Computed values

* orthorhombic CsEr2Ag3Te5 (space group Cmcm): r2SCAN+rVV10 (remark: 4f levels left out) energy above hull 0.0 meV/atom, density 7.06 g/cm³, formation energy with spin-orbit coupling -1.013 eV/atom
* TaCoAl5 (space group P4/mmm), Ru substituting for Co, 1 in 4: SG4 density of states within about 0.4 eV of the Fermi level 0.468 states/eV per atom
* Ti2PbC MAX phase: r2SCAN rms displacement along one axis at 298 K (Ti) 0.063 Å, rms displacement along one axis at 298 K (Pb) 0.073 Å, rms displacement along one axis at 298 K (C) 0.068 Å
* rhombohedral YOCl (space group R-3m), (0001)-oriented surface, terminated by Cl over Y, from the bulk band edges: HSE06 surface electron affinity 3.07 eV
* GdTi0.75Fe0.25O3 (space group Pnma), randomly substituted solid solution: HSE06 computed band gap 1.61 eV
* orthorhombic Sb2Se3(100)/tetragonal AlInAs2(100) [zincblende (110)] junction: r2SCAN+rVV10 work of separation 0.40 J/m², shortest distance across 2.53 Å, interface dipole -0.71 eV
* Ag2NiAlF7 (space group Imma): r2SCAN+U mean electron effective mass 0.57 m_e
* orthorhombic BaY2Te4 (space group Pnma), interstitial tellurium (Te_i): HSE06 (remark: further charges may be stable) transition level above valence band (0/-2) 1.31 eV, transition level below conduction band (0/-2) 0.10 eV
* orthorhombic LiMgN, substitutional carbon impurity at the nitrogen site (C_N): r2SCAN, against HSE06's band edges defect's donor level, below the conduction-band bottom 2.64 eV, defect's acceptor level, above the valence-band top 1.72 eV, defect's deepest level, from the nearer band edge 1.72 eV, peak energy of the acceptor's emission 1.16 eV, defect's classical barrier to capture 0.56 eV
* triclinic BaCo(SO4)2 (space group P-1): HSE06 sizes of the largest moments within atomic spheres (Co) 2.64 μB
* tetragonal BaZrN2 (space group P4/nmm), under 4 GPa: DD-PBE0 computed band gap 1.99 eV; vs experiment: BaZrN2 (P4/nmm) at ambient pressure: band gap 1.97 eV (polycrystal, optical absorption edge)
* NbNi2Ru (space group P4/mmm): r2SCAN unscreened plasma energy of free electrons 4.18 eV, least unscreened plasma energy over polarisations 3.70 eV, lowest plasmon 9.16 eV, plasmonic quality −ε1/ε2 at 633 nm 0.11, sunlight absorbed by an opaque piece 35 %, daylight through a 10 nm film 10 %
* tetragonal YPt6Ga (space group P4/mmm): r2SCAN nearest neighbours (Pt–Ga) 2.74 Å, nearest neighbours (Pt–Pt) 2.74 Å, nearest neighbours (Y–Pt) 2.85 Å
* monoclinic SrTi(PO4)2 (space group C2/m): r2SCAN bulk over shear modulus 1.47, longitudinal sound speed 6.43 km/s, transverse sound speed 3.84 km/s, mean sound speed 4.25 km/s, Debye temperature 539 K, minimum lattice thermal conductivity 1.4 W/(m K)
* rhombohedral ZrV(PO4)3 (space group R3c): r2SCAN density 3.00 g/cm³
* cubic YCu4Au (space group F-43m), (110)-oriented surface, terminated by 2 Cu over YCu2Au: r2SCAN work function 4.30 eV
* trigonal RbCaPuCl6 (space group P-31c): r2SCAN+rVV10 magnetisation 0.20 T
* VWGeSi3 (space group P4mm), (110) surface, 6.8 Å film: r2SCAN+SOC computed band gap 0.00 eV
* orthorhombic Hf6Zn5In (space group Immm): r2SCAN electrons per atom (filled shells, In 5p) 2.8, band centre from the Fermi level (filled shells, In 5p) -2.94 eV
* orthorhombic BiSbO3 (space group Pnnm): r2SCAN+rVV10 shifted to the HSE06 gap refractive index at 589 nm (along a) 2.28, refractive index at 589 nm (along b) 2.29, refractive index at 589 nm (along c) 2.47
* CoSO4·H2O (space group C2/c), at 300 K: r2SCAN+U cubic forces at classical thermal displacements percent of harmonic 15
* tetragonal Nb4Pt5Sn5 (space group I-4), neutral tin vacancy (V_Sn) (4-fold site), 28-atom supercell, elemental reference states: r2SCAN formation energy 4.63 eV
* orthorhombic SrCa3Mg3 (space group Cmmm): r2SCAN interband ε2 (3 eV) 5.1, interband ε2 (5 eV) 2.1
* Mn2CrGeS6 (space group R3), at 300 K: r2SCAN frequency below which heat is carried in 100 nm grains (50%) 69 cm-1, frequency below which heat is carried in 100 nm grains (90%) 161 cm-1